DFT results

When Ni2AsTe2 (P63/mmc) is calculated with r²SCAN+rVV10, the volume-normalised absorption cross-section of a small spherical particle in water over 400–700 nm is 17 μm²/μm³ and the volume-normalised absorption cross-section of a small spherical particle in water over 700–1350 nm is 4.1 μm²/μm³.

When argyrodite-type Ag7AsS6 is calculated with RPBE, the unit-cell edge length a is 10.902 Å. In the lab, it shows a = 10.475 Å (diffraction).

We ran r²SCAN + SOC on holes in LaAuSb2 (P4/nmm, tetragonal) (remark: The undoped crystal's own electrons and holes change the coefficient by 10 μV/K or more up to 10²¹ per cm³ at 300 K, up to 10²¹ at 600 K and up to 10²¹ at 900 K, and the second set's often at heavier doping and lower temperature too. Those values, of which some even have their sign reversed, hang on the overlap, and on giving electrons and holes the same relaxation time. r2SCAN can close a real gap. HSE06 gives these bands no gap) and found that its thermopower S with 1e+21 carriers/cm³ at 300 K is -26 μV K⁻¹.

We ran r²SCAN+rVV10 on MnTaTe4 (P-3m1, trigonal) and found that its shear modulus G is 15.6 GPa, its tensile modulus is 40.0 GPa, its Poisson ratio (ν) is 0.28, its mass per unit volume is 7.56 g/cm3, its bulk modulus under hydrostatic loading is 26.2 GPa and its elastic anisotropy (universal index) is 3.8.

We ran HISS+SOC on MgSe2 (Pnnm, orthorhombic) and found that its min. optical phonon freq. at Γ (imag. as negative) is 58.58 1/cm.

We ran r²SCAN on V8CrW3 (C2/m) and found that its DOS within ~0.4 eV of E_F is 1.124 states/eV per atom.

When Sr2PbZrO6 (P2_1/c, monoclinic) (at 300 K) is calculated with r²SCAN, the cubic anharmonic force as a percentage of the harmonic force at classical thermal displacements is 16, the percentage contribution of four-phonon processes to the scattering of heat-carrying phonons is 9 and the coherences' conductivity κ_C as a percentage of total lattice thermal conductivity is 12.

We ran r²SCAN on Sr2CaNbO6 (C2/m, monoclinic) and found that its average partial charge on strontium by Bader partitioning is 1.63 e, its average partial charge on calcium by Bader partitioning is 1.57 e, its average partial charge on niobium by Bader partitioning is 2.87 e and its average partial charge on oxygen by Bader partitioning is -1.28 e.

When WMnIr2 (P4/mmm, tetragonal) is calculated with r²SCAN, the ρλ product along the least favorable axis is 9.97 ×10⁻¹⁶ Ω m² and the spin polarisation of the current is -23 %.

We ran HSE06 on KSr2Y2Ge2O8(AsO4) (P2_1/m, monoclinic) and found that its cell volume per atom is 15.9 Å³/atom.

When In2MoSbO8 (Cmmm) (at 600 K) is calculated with r²SCAN+U, the median phonon mean free path for heat conduction is 23 nm, the median phonon group velocity (heat-carrying modes) is 3.6 km/s and the median relaxation time τ of the heat carriers is 5.9 ps.

When Rb3Tl2NpSe6 (C2/m, monoclinic) is calculated with r²SCAN+rVV10, the average partial charge on rubidium by Bader partitioning is 0.78 e, the average partial charge on thallium by Bader partitioning is 0.76 e, the average partial charge on neptunium by Bader partitioning is 1.92 e and the average partial charge on selenium by Bader partitioning is -0.96 e.

When Mg4NiZn3 (P4/mmm, tetragonal) is calculated with r²SCAN, the unscreened Drude plasma frequency ħω_p is 6.84 eV, the lowest unscreened intraband plasma energy over electric-field directions is 5.98 eV, the position of the lowest plasmon resonance is 12.23 eV, the localised surface plasmon Q factor (−ε_1/ε_2) for 633 nm light is 1.4, the solar-weighted absorptance of an optically thick sample is 18 % and the luminous transmittance of a 10 nm thick film is 20 %.

When Y2AgSn3 (Fmmm, orthorhombic) is calculated with r²SCAN, the cell volume per atom is 24.9 Å³/atom.

We ran HSE06 on HgSb2Se2Cl2 (C2/m, monoclinic) and found that its computed electronic band gap is 1.03 eV.

We ran r²SCAN on the Ir2Si/Si(100) metal-semiconductor junction, with interfacial As and found that its interfacial energy is -0.05 J/m2.

We ran r²SCAN+U on nickelous carbonate (NiCO3) (Pna2_1, orthorhombic) and found that its effective mass of holes in the c direction is 4.0 m0, its hole effective mass along the b axis is 20 m0 and its hole effective mass along a is 25 m0.

We ran HSE06 on KAgTeBr6 (P312, trigonal) and found that its computed E_g (direct) is 2.89 eV, its computed band gap with SOC is 2.56 eV and its computed min. direct gap (incl. SOC) is 2.56 eV.

When O1-nickel(IV) oxide is calculated with r²SCAN+U+rVV10 shifted to the HSE06 gap, the computed onset–gap separation (E_onset − E_gap) is 0.24 eV, the absorption threshold for vertical transitions at α = 10 μm⁻¹ is 2.91 eV, the direct optical absorption coefficient α at λ = 589 nm is 0.00 per μm and the η_max of an ideal 0.5 μm thick solar cell (direct transitions only) is 7.4 %.

We ran r²SCAN on LaPd2Al3 (P6/mmm, hexagonal) and found that its rms vibrational amplitude of lanthanum along a single axis at T = 298 K is 0.077 Å, its rms vibrational amplitude of palladium along a single axis at T = 298 K is 0.089 Å and its rms vibrational amplitude of aluminum along a single axis at T = 298 K is 0.086 Å.

When ordered Mg0.75Zn0.25Te (P-43m, cubic) is calculated with G0W0@r²SCAN, the bandgap calculated with G0W0 is 3.49 eV.

When Cu2Cr3TiS8 (R-3m, rhombohedral) is calculated with r²SCAN, the u_rms,∥c(S, 298 K) is 0.081 Å and the rms thermal displacement of S atoms normal to the c axis at 298 K is 0.082 Å.

We ran r²SCAN on La2PdO4 (Cmce) (no spin) and found that its computed electronic band gap is 0.37 eV.

When KAgBeCl4 (P2_1/m, monoclinic) is calculated with r²SCAN+rVV10, the 3p-projected electron count per K site in the occupied bands is 6.0, the DOS-weighted average of E − E_VBM over occupied K 3p states is -12.20 eV, the 4d-projected electron count per Ag site in the occupied bands is 9.9, the DOS-weighted average of E − E_VBM over occupied Ag 4d states is -1.27 eV, the 3p-projected electron count per Cl site in the occupied bands is 5.5 and the DOS-weighted average of E − E_VBM over occupied Cl 3p states is -2.40 eV.

We ran r²SCAN+rVV10 on Fr2KGdBr6 (Fm-3m) and found that its computed electronic band gap is 3.76 eV.

When Ca4In3Ge (Pmm2) is calculated with r²SCAN (remark: metallic, and in good metals electrons carry most of the heat), the K/G is 1.76, the longitudinal elastic wave velocity (v_l) is 4.06 km/s, the transverse elastic wave velocity v_t is 2.31 km/s, the mean sound velocity v_m is 2.56 km/s, the θ_Debye is 248 K and the glass limit of κ_lat is 0.51 W m-1 K-1.

We ran r²SCAN on Ca2TaN3 (Cmc2_1, orthorhombic) and found that its 5d-projected electron count per Ta site in the occupied bands is 2.8, its DOS-weighted average of E − E_VBM over occupied Ta 5d states is -3.21 eV, its 2p-projected electron count per N site in the occupied bands is 4.4 and its DOS-weighted average of E − E_VBM over occupied N 2p states is -2.15 eV.

When AgGeNbO5 (C2/c) is calculated with HSE06, the computed electronic band gap is 3.28 eV.

When burnt lime (CaO) is calculated with r²SCAN, the mean CLTE (1000 K) is 13.4 ×10⁻⁶ K⁻¹ and the mean CLTE (1300 K) is 13.5 ×10⁻⁶ K⁻¹.

We ran HSE06 on NaTaO2 (P6_3/mmc, hexagonal) and found that its computed E_g (direct) is 2.40 eV.

We ran HSE06 on Ni3Rh2Te8 (C2/m, monoclinic) and found that its maximum absolute site-projected moment within Ni spheres is 1.10 μ_B.

We ran r²SCAN+U on the (010) surface of FeNbO4 (C2/m) (ending in half a plane of FeNbO4 over FeNbO4) and found that its surface energy per unit area is 0.93 J/m2.